First-principles data

Task: estimate the PET-OMat-S (machine-learned potential) result for TaFeNiAl [F-43m, #216] (remark: without LO-TO splitting).
Answer: ω_max(Γ) 307 1/cm

Task: estimate the HSE result for Ta2BeCo3 [R-3m, #166] (in the unit cell of Ta2BeNb3) (remark: without LO-TO splitting).
Answer: ω_max(Γ) 367 1/cm

Task: estimate the GGA-PBEsol result for TiRuPtAl [P4mm, #99] (remark: without LO-TO splitting).
Answer: ω_max(Γ) 391 1/cm

Q: What does r2SCAN0 give for rock-salt LiCl (remark: without LO-TO splitting)?
A: The ω_max(Γ) is 194 1/cm.
In experiments on LiCl (Fm-3m), the highest zone-centre phonon is 201 cm⁻¹ (film, far-infrared transmission).

Task: estimate the GGA-PBEsol result for WMnMoAl [F-43m, #216] (remark: without LO-TO splitting).
Answer: ω_max(Γ) 332 1/cm

Q: What does r2SCAN+D3(BJ) give for Hf2SnS5Te [P1] (remark: without LO-TO splitting)?
A: The ω_max(Γ) is 323 1/cm.

Q: What does CHGNet 0.3.0 (machine-learned potential) give for zinc-blende InP [F-43m, #216] (remark: without LO-TO splitting)?
A: The ω_max(Γ) is 192 1/cm.
Experiment gives it a highest zone-centre phonon of 306.9 cm⁻¹ (zinc blende (B3), confocal micro-Raman).

Task: estimate the r²SCAN result for BaMnRhO6 [P312] (remark: without LO-TO splitting).
Answer: ω_max(Γ) 672 1/cm

Task: estimate the GGA-PBEsol result for RbMgN3O6 [R3, #146] (remark: without LO-TO splitting).
Answer: ω_max(Γ) 1386 1/cm

Q: What does r²SCAN give for Ra2ZrSnO6 [Fm-3m, #225] (+2% equibiaxial strain in (001), other strain components zero) (remark: without LO-TO splitting)?
A: The ω_max(Γ) is 690 1/cm.

Q: What does PET-OMat-S (machine-learned potential) give for ZnIn2SnAs4 [I-42m, #121] (remark: without LO-TO splitting)?
A: The ω_max(Γ) is 216 1/cm.

Task: estimate the r2SCAN+U result for CsVHP3O10 [C2/c, #15] (remark: has imaginary modes; without LO-TO splitting).
Answer: ω_max(Γ) 1415 1/cm

Q: What does GGA-PBEsol give for FeGa2Te4 [P-42m, #111] (-3.6% strain applied along the [001] axis) (remark: not the ground state; without LO-TO splitting)?
A: The ω_max(Γ) is 236 1/cm.

Q: What does HSE06+D3(BJ) give for MgAu2F8 [C2/m, #12] (biaxial ε_∥ = -1.5%, (001) plane) (remark: without LO-TO splitting)?
A: The ω_max(Γ) is 649 1/cm.

Task: estimate the r²SCAN result for Bi3Al5S12 [Ia-3d, #230] (remark: without LO-TO splitting).
Answer: ω_max(Γ) 504 1/cm

Task: estimate the r²SCAN result for Bi4Se3O4 [Amm2] (remark: without LO-TO splitting).
Answer: ω_max(Γ) 418 1/cm